HISS gives the (110) face of monoclinic In8 Sn3 [C2/m] (8.7 Å film) (remark: doubtful: it includes the strain energy of another functional's geometry) a surface energy per unit area of 0.3 J m-2.
PBEsol gives triclinic CuWO4 [P-1] an electronic density of states near the Fermi level (within about 0.4 eV) of 0.251 states/eV per atom, a spin polarisation near the Fermi level of -30.12 % and a highest spin moment of any atom of 0.588 μ_B. As measured, CuWO4 (P-1) has an ordered moment of 0.67 μB (triclinic cuproscheelite, for Cu).